When RbGd$_2$CuS$_4$ (Cmcm, orthorhombic) is calculated with r²SCAN, the number of electrons in occupied 4p states per Rb atom is 6.0, the mean energy of the filled rubidium 4p states measured from the valence band edge is -10.61 eV, the number of electrons in occupied 5d states per Gd atom is 1.8, the number of electrons in occupied 4f states per Gd atom is 7.1, the mean energy of the filled gadolinium 4f states measured from the valence band edge is -4.91 eV and the number of electrons in occupied 3d states per Cu atom is 9.7.

We ran HSE06 on CuMn$_3$Br$_8$ (C2/m, monoclinic) and found that its highest Mn on-site moment magnitude within atom-centered spheres is 4.55 μ_B and its highest Cu on-site moment magnitude within atom-centered spheres is 0.61 μ_B.

We ran r2SCAN+U on Ca$_4$MnO$_5$ (I4/m, tetragonal) (remark: without LO-TO splitting) and found that its ω$_{max}$(Γ) is 432 cm-1.

When MgBeSi$_2$P$_4$ (I$\bar{4}$, tetragonal) is calculated with r²SCAN, the electron mass m* in the basal (ab) plane is 0.32 m₀ and the electron effective mass along c is 0.70 m₀.

We ran r²SCAN on InGa$_3$N$_3$Sb (P3m1, trigonal) and found that its DOS within ~0.2 eV of E$_F$ is 0.135 states/eV per atom.

We ran HSE06 + SOC on the interface of Cd$_{0.8125}$Zn$_{0.1875}$Se with Cd$_{0.9375}$Zn$_{0.0625}$Se, coherently strained to (001)-oriented ZnTe and found that its conduction band offset of Cd0.9375Zn0.0625Se with respect to Cd0.8125Zn0.1875Se is -0.051 eV, its valence band offset of Cd0.8125Zn0.1875Se with respect to Cd0.9375Zn0.0625Se is 0.013 eV, its calculated energy gap of Cd0.8125Zn0.1875Se is 1.456 eV and its calculated energy gap of Cd0.9375Zn0.0625Se is 1.418 eV.

When AgGaP2Se6 (P-31c) is calculated with r2SCAN+rVV10 (remark: without LO-TO splitting), the ω$_{max}$(Γ) is 465 cm-1.

We ran r²SCAN on Bi$_3$ScTi$_3$O$_{12}$ (Pc, monoclinic) and found that its B/G is 1.75, its longitudinal wave speed c$_L$ is 5.05 km/s, its transverse elastic wave velocity v$_t$ is 2.88 km/s, its mean sound speed is 3.20 km/s, its Debye temperature is 411 K and its minimum phonon thermal conductivity is 1.1 W/mK.

We ran r2SCAN+SOC on InBAl$_3$Sb$_5$ (Imm2, orthorhombic) and found that its mean atomic volume is 28.1 Å³ per atom.

We ran r²SCAN on VRhP (Pnma, orthorhombic) and found that its band gap pressure coefficient is -1.3 meV/GPa, its calculated hydrostatic deformation potential of the gap (dE_g/dlnV) is 0.27 eV, its d ln M/d ln V is 1.87 and its inverse volume compressibility is 200 GPa.

We ran r²SCAN on Y$_5$Rh$_2$Ir (Pbam, orthorhombic) and found that its free-carrier plasma energy without interband screening is 2.39 eV, its smallest eigenvalue of the unscreened plasma frequency tensor is 2.24 eV, its position of the lowest plasmon resonance is 11.54 eV, its solar energy absorption of an opaque layer is 45 %, its T$_{vis}$ of a 10 nm film is 27 % and its spectral width of the indefinite-permittivity range is 0.00 eV.

We ran r2SCAN+rVV10 on BaNdAgTe$_2$Se (Cmcm, orthorhombic) and found that its m*$_h$,a is 0.34 m₀, its b-axis hole effective mass is 0.56 m₀ and its hole effective mass along the c axis is 1.1 m₀.

When Cs$_2$Na$_3$LiF$_6$ (C2, monoclinic) is calculated with PBEsol, the incompressibility is 36 GPa.

We ran r²SCAN on Ag$_3$Zn$_2$In (Pmmn, orthorhombic) and found that its D(E$_F$) is 0.23 per eV per atom.

We ran r²SCAN on Ba$_2$BiPtO$_6$ (Fm$\bar{3}$m, cubic) and found that its MFA critical temperature T$_c$ is 90 K, its T$_{CW}$ is 90 K and its magnon bandwidth is 111 meV.

We ran r²SCAN on Ir$_4$Al$_3$Sn$_3$ (P2/m, monoclinic) and found that its calculated band-gap energy is 0.00 eV.

When Eu2SI2 (R-3m) is calculated with r2SCAN+rVV10, the depth of the other spin channel's band edge below the valence band maximum is 2.52 eV and the width of the fully spin-polarized energy window above the CBM is 0.54 eV.

When W2Si3Ge (Amm2) (+2.4% uniaxial strain along [100]) is calculated with PBEsol, the mean atomic volume is 14.0 Å³ per atom.

We ran r2SCAN+rVV10 on a-GeSbTeSe (atomic ratio Ge:Sb:Te:Se = 30:16:48:6) (remark: a learned potential made the glass) and found that its density ρ is 5.584 g cm⁻³, its E is 25.559 GPa, its average atomic coordination is 2.830, its mean bond distance is 2.754 Å and its formation energy is 0.021 eV/atom.

In the lab, NaSbS2 (P-1) shows a volume of 23.95 Å³/atom (diffraction). We ran r2SCAN+rVV10 on monoclinic sodium antimony disulfide (C2/c, monoclinic) and found that its mean atomic volume is 23.6 Å³ per atom.

We ran r2SCAN+U+rVV10 on NiSb$_2$F$_8$·6H$_2$O (P2$_1$/c, monoclinic) and found that its net spin moment is 0.07 μB per atom.

When Ba$_8$PtIn$_2$ (C2/m, monoclinic) is calculated with r²SCAN, the number of electrons in occupied 5p states per Ba atom is 6.0, the occupied Ba 5p band center relative to the Fermi level is -14.47 eV, the number of electrons in occupied 5d states per Pt atom is 9.5, the occupied Pt 5d band center relative to the Fermi level is -2.75 eV, the number of electrons in occupied 5s states per In atom is 1.7 and the occupied In 5s band center relative to the Fermi level is -4.89 eV.

When La$_3$Al$_2$Ge$_2$ (Immm, orthorhombic) is calculated with r²SCAN, the principal EFG component V$_{zz}$ at the Al site is 0.99 ×10²¹ V/m², the EFG asymmetry parameter η at the Al site is 0.05, the Al quadrupolar coupling magnitude is 3.51 MHz, the max. NQR freq. (Al) is 1.05 MHz, the principal EFG component V$_{zz}$ at the Ge site is -3.52 ×10²¹ V/m² and the EFG asymmetry parameter η at the Ge site is 0.34.

When Rh$_3$Zn$_2$Ge (P$\bar{3}$m1, trigonal) is calculated with r²SCAN, the incompressibility is 208 GPa.

We ran r2SCAN+U on the (010) surface plane of V$_3$O$_7$ (trivanadium heptoxide) (I2$_1$2$_1$2$_1$, orthorhombic) (on: cation) and found that its adsorption energy E$_{ads}$ of H$_2$O on a surface metal or metalloid cation is -1.40 eV and its adsorption energy E$_{ads}$ of NH$_3$ on a surface metal or metalloid cation is -1.64 eV.

We ran r2SCAN+rVV10 with HSE06 band edges on the Li$_{Sr}$ defect in SrBiS$_2$F (P4/nmm, tetragonal) (at the allowed chemical potentials that minimize its formation energy) (remark: further charges may be stable; By its imaginary polar vibration the perfect crystal would distort at 0 K, and these numbers are for the undistorted form) and found that its defect formation energy at the valence band maximum (q = 0) is 2.01 eV and its defect formation energy at the valence band maximum (q = -1) is 2.10 eV.

We ran HSE06 on the In$_{Sc}^{0}$ defect (site 1 of 4) in Sc$_7$InN$_8$ (Pmmm, orthorhombic) (32-atom host supercell, chemical potentials taken from the elemental phases) (remark: doubtful: it includes the strain energy of another functional's geometry) and found that its formation energy E$_f$ is 4.95 eV.

We ran r²SCAN on Hf2AlBi3 (P-4m2) and found that its imaginary part of the interband dielectric function at 0.5 eV is 44, its imaginary part of the interband dielectric function at 0.75 eV is 25, its imaginary part of the interband dielectric function at 1 eV is 22, its imaginary part of the interband dielectric function at 1.25 eV is 17, its imaginary part of the interband dielectric function at 1.5 eV is 17 and its imaginary part of the interband dielectric function at 2 eV is 17.

When Co$_7$Ge$_8$WTe$_8$ (P1, triclinic) is calculated with r²SCAN, the shear modulus μ is 68 GPa and the E is 167 GPa.

When Mn$_4$ZnC$_2$P (P$\bar{6}$m2, hexagonal) is calculated with r²SCAN, the number of electrons in occupied 3p states per P atom is 3.7 and the occupied P 3p band center relative to the Fermi level is -5.04 eV.

When La$_3$Al$_2$Si$_4$ (C2/m, monoclinic) is calculated with r²SCAN, the incompressibility is 81 GPa.

When Mg$_2$GaVN$_4$ (Pmn2$_1$, orthorhombic) is calculated with r²SCAN, the m$_e$* is 3.70 m₀.